Computed values

DFT-r2SCAN gives Ca2GaRhO5 (space group Cmc21) a powder SHG coefficient of 2.24 pm/V, a largest nonlinear optical coefficient d with fundamental and second harmonic polarised in the same direction of 3.39 pm/V and a Miller's ratio of 0.036 pm/V.

r2SCAN+U predicts that Ba$_4$Sn$_3$MoO$_{12}$ (barium tin molybdenum oxide) (space group I4/mmm) has a formation energy of -2.6 eV/atom.

PBEsol+DMFT at 600 K with a fixed double counting gives the Sc-Hf-Co-Pd compound ScHf$_4$CoPd$_{14}$ (space group P4/m) (double counting: fixed, bands: pbesol, kelvin: 600) a DMFT magnetic-ion character of the band-edge states (lesser of the two edge values, 0 if there is no gap or a broad band defines it) of 0.00 %.

r2SCAN+rVV10 predicts that CdGa$_2$Se$_4$ (cadmium gallium selenide) (space group Pc) has a bulk modulus B of 39 GPa. Measurements on CdGa2Se4 (I-4) find a bulk modulus of 41.5 GPa (experimental value quoted from Grzechnik et al.).

r2SCAN+rVV10 gives PtTe5 (space group Cmmm) (at 1.5 GPa) a unit-cell parameter a of 4.004 Å, a unit-cell parameter b of 14.31 Å, a lattice constant c of 5.968 Å, a calculated density of 8.092 g/cc and a mean NN distance of 2.839 Å.

DFT-r2SCAN predicts that La$_2$TaVN$_5$ (lanthanum tantalum vanadium nitride) (space group P2$_1$) has an occupation n_3d per V atom of 3.2, a DOS-weighted average of E − E$_F$ over occupied V 3d states of -4.43 eV, an occupation n_2p per N atom of 4.0 and a DOS-weighted average of E − E$_F$ over occupied N 2p states of -4.10 eV.

r2SCAN + SOC gives conduction-band electrons in Ca$_3$GaAs$_3$ (calcium gallium arsenide) (space group Pnma) (remark: The undoped crystal's own electrons and holes change the coefficient by 10 μV/K or more up to 10¹⁸ per cm³ at 900 K, and the second set's often at heavier doping and lower temperature too. Those values hang on the gap, and on giving electrons and holes the same relaxation time. r2SCAN usually makes a gap too narrow. HSE06 gives these bands a gap of 0.95 eV) a Seebeck coefficient S at T = 900 K and doping concentration 1e+18 cm⁻³ of -375 uV/K, a Seebeck coefficient S at T = 900 K and doping concentration 1e+19 cm⁻³ of -394 uV/K, a Seebeck coefficient S at T = 900 K and doping concentration 1e+20 cm⁻³ of -206 uV/K and a Seebeck coefficient S at T = 900 K and doping concentration 1e+21 cm⁻³ of -51 uV/K.

optB86b-vdW predicts that HgCdSBr (space group Cmmm) has a V/N of 27 Å^3/atom.

r2SCAN with HSE06 band edges predicts that a Ge-on-Be antisite defect in BeCdGe$_2$P$_4$ (space group I$\bar{4}$) (remark: further charges may be stable) has a (2+/+) CTL above the VBM of 0.95 eV, a (2+/+) CTL below the CBM of 0.77 eV, a (+/0) CTL above the VBM of 1.27 eV and a (+/0) CTL below the CBM of 0.44 eV.

DFT-r2SCAN gives the Gd-Mn-Ni compound Gd$_2$MnNi$_2$ (space group Immm) a longitudinal sound speed in the polycrystalline material of 3.530 km/s, an aggregate shear-wave velocity V$_S$ of 1.514 km/s and a Debye temperature from elastic wave velocities of 190.7 K.

DFT-r2SCAN predicts that the 121Sb Mössbauer spectrum of Ti8InSb2 (space group C2/m) has a Sb isomer shift relative to InSb of 1.94 mm/s, a Sb quadrupole coupling constant of -1.80 mm/s, a V$_{zz}$ at the Sb nucleus of 4.11 ×10²¹ V/m² and an EFG asymmetry (Sb) of 0.33.

DFT-r2SCAN gives body-centered cubic Nb a Drude plasma energy of 9.3 eV, an RMS Fermi speed of 0.65 ×10⁶ m/s, an electronic density of states N(E$_F$) for both spin directions of 1.39 per eV per atom, an electron-phonon coupling strength of 1.60, an electron-phonon coupling parameter for transport of 1.43 and an energy below which phonons contribute 50% of the transport coupling constant λ$_{tr}$ of 15 meV. When Nb (Im-3m) is measured, the plasma energy is 7.21 eV (from infrared Drude fit, optical) and the electron–phonon coupling constant is 1.04 (bcc, tunnelling, proximity electron tunneling spectroscopy).

r2SCAN+rVV10 predicts that C18H20Au2N8 (space group P-1) has an elastic stiffness constant C$_{44}$ of 13.5 GPa, an elastic stiffness constant C$_{55}$ of 14.8 GPa, an elastic stiffness constant C$_{66}$ of 8.5 GPa, an elastic stiffness constant C$_{14}$ of 0.6 GPa, an elastic stiffness constant C$_{15}$ of 2.8 GPa and an elastic stiffness constant C$_{16}$ of -2.7 GPa.

optB86b-vdW predicts that the neutral H interstitial in Ti$_4$MoC$_4$N (space group R$\bar{3}$m) (40-atom cell, from the pure elements) (remark: doubtful: it includes the strain energy of another functional's geometry) has a ΔE$_f$ of 1.3 eV.

r2SCAN with HSE06 band edges gives a vacancy on the Ta sublattice in Ba$_5$Ta$_4$O$_{15}$ (barium tantalum oxide) (space group P$\bar{3}$m1) (site 2d at 1/3 2/3 0.9) (remark: further charges may be stable) an unpaired electron count at charge +1 of 0.00, an unpaired electron count at charge 0 of 1, an unpaired electron count at charge -2 of 1 and an unpaired electron count at charge -5 of 0.00.

DFT-r2SCAN predicts that the V-Cr-Ir compound V$_5$Cr$_4$Ir (space group P4/mmm) has a total spin magnetic moment with spin-orbit coupling of 1.31 μB per formula unit.

DFT-r2SCAN predicts that ZnO (zinc oxide) (space group P3m1) has a mean onsite force constant of the zinc atoms of 177 N/m and a mean onsite force constant of the oxygen atoms of 205 N/m.

HSE06 + SOC gives hole-type charge carriers in CuPt-ordered InGaP$_2$ (space group R3m) a Seebeck coefficient S at T = 900 K and doping concentration 1e+18 cm⁻³ of 650 uV/K, a Seebeck coefficient S at T = 900 K and doping concentration 1e+19 cm⁻³ of 452 uV/K, a Seebeck coefficient S at T = 900 K and doping concentration 1e+20 cm⁻³ of 263 uV/K and a Seebeck coefficient S at T = 900 K and doping concentration 1e+21 cm⁻³ of 112 uV/K.

r2SCAN + SOC predicts that ThCo$_9$Si$_2$ (thorium cobalt silicide) (space group I4$_1$/amd) has a magnetic anisotropy constant K of 0.60 MJ/m³, a MAE of 0.063 meV per magnetic atom, an anisotropy field of 1.5 T, a dimensionless magnetic hardness (κ) of 0.89, a theoretical limit of the magnetic energy product (BH)_max of 190 kJ/m³ and a spin magnetization μ₀M of 0.98 T.

DD-RSH-CAM gives CO2 (space group Pnma) (at 1.5 GPa) a calculated band gap of 12.1 eV.

DFT-r2SCAN predicts that ScRe2 on GaSb(110) has a specific interface energy γ$_i$ of 0.50 J m⁻².

DFT-PBEsol predicts that scheelite-type NaO$_4$I (+1% biaxial strain in the (001) plane, other dimensions held) has a mean NN distance of 1.921 Å, a minimum distance from Na to its nearest neighbors of 2.556 Å and a largest Na–ligand distance in the first coordination shell of 2.561 Å.

r2SCAN+rVV10 with HSE06 band edges predicts that Te on Cd's site in MgCdTe2 (space group I-42d) (in the growth that favours it most) (remark: further charges may be stable) has a formation energy (E$_F$ = E$_g$/2) of 1.63 eV.

r2SCAN shifted to the HSE06 gap predicts that CmB3O6 (space group C2/c) has a refractive index in the long-wavelength limit of 1.73, an ion-clamped dielectric constant of 3.01, a n(589 nm) of 1.75, a static electronic birefringence of 0.066, a Δn at 589 nm of 0.069 and an Abbe number of 82.

r2SCAN+rVV10 predicts that C14H12CuN4O4 (space group C2/c) has an elastic stiffness constant C$_{11}$ of 113 GPa, an elastic stiffness constant C$_{12}$ of 11.3 GPa, an elastic stiffness constant C$_{13}$ of 3.5 GPa, an elastic stiffness constant C$_{22}$ of 21.1 GPa, an elastic stiffness constant C$_{23}$ of 16.7 GPa and an elastic stiffness constant C$_{33}$ of 22.8 GPa.

DFT-r2SCAN gives Ba$_6$PtS (barium platinum sulfide) (space group R$\bar{3}$) a calculated E$_g$^SOC of 0.00 eV.

HISS gives V$_4$TaC$_5$ (vanadium tantalum carbide) (space group I4/m) a density of states within about 0.2 eV of the Fermi energy of 0.397 states/eV per atom.

DFT-r2SCAN gives Ba$_3$InB$_9$O$_{18}$ (space group P6$_3$/m) an in-plane (ab) hole effective mass of 3.0 m0.

r2SCAN+rVV10 predicts that BiIrF$_8$ (bismuth iridium fluoride) (space group P2$_1$/m) has an elastic stiffness constant C$_{46}$ of 0.3 GPa.

DFT-r2SCAN gives Ti2Ge (space group P4/nmm) a V$_{zz}$ at the Ge nucleus of -3.07 ×10²¹ V/m², an EFG asymmetry (Ge) of 0.34, a modulus of the germanium nuclear quadrupole coupling e²Qq/h of 14.6 MHz and a max. NQR freq. (Ge) of 2.41 MHz.

MACE-MPA-0 (machine-learned potential) predicts that the Mg-Sc-Ni compound MgSc$_5$Ni$_4$ (space group P4/mmm) has a formation energy of -0.4 eV/atom.

r2SCAN+rVV10 predicts that a Pt (111)/VN (001) (rock salt structure) stack has a work of separation of 2.41 J m⁻², a work of adhesion (capped at twice the metal surface energy) of 2.41 J m⁻², a Young–Dupré contact angle of 81 ° and an interface distance d$_{int}$ of 2.04 Å.